Calculated properties

formula  symmetry  case  expt.  method  remark  result
Cr1 F6 Ge2  #15  -  -  r²SCAN+U+rVV10  has imaginary modes  most negative phonon frequency -21 cm⁻¹; maximum phonon wavenumber 610 cm⁻¹; highest longitudinal-optic mode frequency at the Brillouin zone centre 610 cm⁻¹
ordered SbTe₀.₅Se₂.₅  #63  -  -  r²SCAN+rVV10  -  DOS at the Fermi level 0.16 per eV per atom
Ge2 Ru4 Ta1 Y1  #123  -  -  r2SCAN  -  bulk modulus 211 GPa
Ca1 F1 Se2 Y1  #129  -  -  r2SCAN  -  bulk modulus 63 GPa
Ba1 F4 Zn1  #36  vacancy on the Ba sublattice  -  r²SCAN with HSE06 band edges  further charges may be stable  emission FWHM at 300 K for electron capture in charge state -1 0.83 eV
Ag2 Be1 Ge1 Se4  #82  -  -  PBEsol  -  wavenumber of the lowest-lying optical phonon at the Brillouin zone centre (negative if imaginary) 24.33 cm⁻¹
ordered Cs₀.₅Na₀.₅TcO₄  #166  -  -  r²SCAN + SOC  -  spin-orbit-induced spin splitting in the valence band 0.00 meV; α (VB spin splitting) 0.00 eV Å; spin-splitting energy ΔE (CB) 0.00 meV; spin-splitting coefficient α for conduction electrons 0.00 eV Å
Co1 Ir4 V5  #123  -  -  r2SCAN  -  absolute value of the spin moment μ_S at the Co site (SOC included) 1.53 μ_B; total m_s (with SOC) 1.77 μB per formula unit
Cu1 V2  #69  -  -  PBEsol+DMFT  -  largest long-lived d-shell local moment in the paramagnetic state 0.214 μ_B; largest instantaneous d-shell magnetic moment 1.899 μ_B; quasiparticle mass renormalization 1.241
As4 Hf2 Pd4 Ti1  #6  -  -  HSE06 + SOC  -  smallest principal value of intrinsic σ/τ at 300 K 6.1 ×10¹⁸ per Ω m s; smallest principal value of intrinsic σ/τ at 600 K 7.1 ×10¹⁸ per Ω m s; smallest principal value of intrinsic σ/τ at 900 K 8.6 ×10¹⁸ per Ω m s
Al3 Co2 Sr1  #63  -  -  r2SCAN  -  average Bader charge of Sr 1.27 e; average Bader charge of Co -2.08 e; average Bader charge of Al 0.96 e
ordered Hf₀.₅Ti₁.₅CN  #47  -  -  PBEsol  -  wavenumber of the lowest-lying optical phonon at the Brillouin zone centre (negative if imaginary) 172.8 cm⁻¹; electron-phonon coupling constant λ 0.436; electron mean free path at 300 K 6.930 nm
Cs2 Ir1 O4 Tl2  #12  -  -  HSE06  -  calculated energy gap 1.90 eV
Ac2 Mn1 Ra1 S5  #140  -  -  r²SCAN+rVV10 shifted to the HSE06 gap  -  direct absorption edge (α = 1 μm⁻¹) 2.96 eV; calculated energy difference ΔE (absorption onset minus band gap) 0.32 eV; direct absorption edge (α = 10 μm⁻¹) 3.61 eV; absorption coefficient at 589 nm from direct transitions 0.00 per μm; photovoltaic efficiency limit of a 0.5 μm film from direct optical transitions 4.6 %
Cu1 Pt1 Sr3  #11  -  -  r2SCAN  -  σ_abs/V for a small spherical nanoparticle in water at λ = 400–700 nm 30 μm²/μm³; σ_abs/V for a small spherical nanoparticle in water at λ = 700–1350 nm 11 μm²/μm³
Br6 K1 Sn1 Y1  #163  -  -  r²SCAN+rVV10  -  K-site V_zz 0.163 ×10²¹ V/m²; K-site field-gradient asymmetry parameter 0.00; absolute value of the nuclear quadrupole coupling constant of potassium 0.238 MHz; highest K NQR frequency 0.119 MHz; Y-site V_zz 0.076 ×10²¹ V/m²; Y-site field-gradient asymmetry parameter 0.00
Ag1 In1 Mg2 Te4  #121  -  -  r²SCAN + SOC  -  valence-band split-off energy 0.65 eV; spin-orbit-induced spin splitting in the valence band 0.00 meV; spin-splitting energy ΔE (CB) 0.00 meV; spin-splitting coefficient α for conduction electrons 0.07 eV Å
F1 K5 O13 Si4 Y2  #11  O-on-F antisite defect, at the allowed chemical potentials that minimize its formation energy  -  r²SCAN with HSE06 band edges  further charges may be stable  defect formation energy E^f for a mid-gap Fermi level 0.27 eV
MgAl₂O₄(100) [Fd3̄m]/SrTiO₃(110) [Pm3̄m] interface, coincidence cell 3  -  -  -  r²SCAN+rVV10  -  closest atomic contact across the interface 1.75 Å
Sb2 Zn3  #113  -  -  r2SCAN  -  total DOS at the Fermi energy calculated with SOC 0.06 per eV per atom
Au2 Ba2 Cu1  #12  -  -  r2SCAN  -  formation enthalpy -0.58 eV/atom
In1 Mg2 Sr3  #164  -  -  r2SCAN  -  11 component of the elastic stiffness tensor in Voigt notation 50.8 GPa; 12 component of the elastic stiffness tensor in Voigt notation 14.1 GPa; 13 component of the elastic stiffness tensor in Voigt notation 7.1 GPa; 33 component of the elastic stiffness tensor in Voigt notation 58.1 GPa; 44 component of the elastic stiffness tensor in Voigt notation 13.1 GPa; 14 component of the elastic stiffness tensor in Voigt notation -9.2 GPa
Ba2CaWO6  Fm-3m  -  Ba2CaWO6 (I4/m): volume = 14.81 Å³/atom (diffraction)  r2SCAN  -  volume 14.8 Å^3/atom
Bi2 S2 Te1  #160  -  -  r²SCAN + SOC  The undoped crystal's own electrons and holes change the coefficient by 10 μV/K or more up to 10¹⁸ per cm³ at 300 K, up to 10¹⁹ at 600 K and up to 10²⁰ at 900 K, and the second set's often at heavier doping and lower temperature too. Those values, of which some even have their sign reversed, hang on the gap, and on giving electrons and holes the same relaxation time. r2SCAN usually makes a gap too narrow. HSE06 gives these bands a gap of 0.31 eV  intrinsic conductivity per unit relaxation time (σ/τ) at T = 300 K 0.020 ×10¹⁸ per Ω m s; intrinsic conductivity per unit relaxation time (σ/τ) at T = 600 K 0.42 ×10¹⁸ per Ω m s; intrinsic conductivity per unit relaxation time (σ/τ) at T = 900 K 1.5 ×10¹⁸ per Ω m s
Cu1 O6 Po1 Ra2  #139  -  -  r²SCAN+U  -  per-atom electron population of the occupied Cu(3d) states 9.2; mean energy of the filled copper 3d states measured from the valence band edge -3.61 eV; per-atom electron population of the occupied Po(6p) states 1.3; mean energy of the filled polonium 6p states measured from the valence band edge -4.84 eV; per-atom electron population of the occupied O(2p) states 5.2; mean energy of the filled oxygen 2p states measured from the valence band edge -1.89 eV
CH₈N₄O₄Te  #2  -  -  r²SCAN+D3(BJ)  -  volume 9.2 Å^3/atom
Na2UTiO6  R3  -  -  r2SCAN  -  density ρ 5.31 g/cm^3; energy above the lowest-energy combination of other phases 27 meV/atom; crystal binding energy relative to isolated atoms 5.89 eV/atom
Mg2HfPd2  Cmmm  -  -  r2SCAN  -  Hf 5d partial density of states at the Fermi level per eV per Hf atom 0.77; Pd 4d partial density of states at the Fermi level per eV per Pd atom 0.18
La2Zn2Si3  Cmcm  -  -  r2SCAN  -  ε_2^inter(0.5 eV) 80; ε_2^inter(0.75 eV) 66; ε_2^inter(1 eV) 47; ε_2^inter(1.25 eV) 33; ε_2^inter(1.5 eV) 24; ε_2^inter(2 eV) 18
Au3 Cu3 Hf3 Ti2 Zr1  #35  under uniaxial strain of +1.2% in the [001] direction  -  HSE06  -  volume 17.5 Å^3/atom
Cu2 Mn3 O24 P6 Ti1  #1  -  -  r²SCAN+U  -  Ti-site V_zz -3.73 ×10²¹ V/m²; Ti-site field-gradient asymmetry parameter 0.47; absolute value of the nuclear quadrupole coupling constant of titanium 22.3 MHz; highest Ti NQR frequency 4.66 MHz
Cr1 Mn1 Nb2  #123  -  -  r2SCAN  -  spectral reflectance R(λ) at 450 nm 61 %; spectral reflectance R(λ) at 550 nm 61 %; spectral reflectance R(λ) at 633 nm 59 %; spectral reflectance R(λ) at 650 nm 59 %